* Cu2Se3 in P-3m1, nonmagnetic calculation: r2SCAN+rVV10 enthalpy of formation -0.14 eV/atom
* ScZnGe2 in I4/mmm: DFT-r2SCAN computed energy gap 0.00 eV
* MgTiIrGa in F-43m: B3LYP computed Eg^dir 2.131 eV
* C16H8Br2O4 in C2/c: r2SCAN+rVV10 hole effective mass along the b axis 2.5 m₀, hole effective mass perpendicular to the ab plane 12 m₀, effective mass of holes in the a direction 42 m₀
* orthorhombic Sr2Si: DFT-PBEsol computed Eg^dir 0.253 eV
* CdZr3C2 in P63/mmc: PET-OMat-S (machine-learned potential) VRH shear modulus G 67.47 GPa, polycrystalline Young's modulus (Hill) 169.9 GPa, elastic modulus C11 257.6 GPa, elastic modulus C12 72.71 GPa, elastic modulus C13 55.40 GPa, elastic modulus C33 191.4 GPa
* Ba2Zn2O2TeSe in P3m1: r2SCAN with spin–orbit coupling intrinsic Seebeck coefficient at 600 K -266 μV/K, intrinsic Seebeck coefficient at 900 K -235 μV/K
* NaLi4Cl5 in C2/m: DFT-r2SCAN computed min. direct gap 6.85 eV
* suolunite (Ca2Si2O5(OH)2·H2O) in Fdd2: DFT-r2SCAN cell volume per atom 10.2 A^3/atom [experiment: volume 10.29 Å³/atom (diffraction)]
* LiIr in P-6m2: DFT-r2SCAN per-atom electron population of the occupied Ir(5d) states 8.1, iridium 5d band centre (filled states only, Fermi level at zero) -2.90 eV
* Ca3Ag2Zn(100) surface in Cmmm, 12.8 Å slab: rev-vdW-DF2 electron work function 3.11 eV
* RbMnF3(100) [Pm-3m]/Sr2ZnN2(001) [I4/mmm] interface: r2SCAN+rVV10 with HSE06 band edges Ev(RbMnF3) - Ev(Sr2ZnN2) -2.44 eV, Ec(RbMnF3) - Ec(Sr2ZnN2) 1.43 eV
* MgCrB4 in I-4m2: DFT-r2SCAN unscreened plasma energy of the conduction electrons 3.48 eV, first (lowest) plasmon energy 22.51 eV, fraction of incident sunlight absorbed by an opaque specimen 53 %, visible light transmission (VLT) through a 10 nm film 34 %, average interband contribution to Im(ε) in the 800–2500 nm range 20
* ZrO(SO4) in C2/c: DFT-r2SCAN energy separation between the two highest valence bands 0.02 eV
* Sr3Ag8In3 in C2/m: DFT-r2SCAN resistivity–mean free path product along the worst axis 25.4 ×10⁻¹⁶ Ω m²
* Ac2SF4 in R-3m: DFT-r2SCAN enthalpy of formation -4.13 eV/atom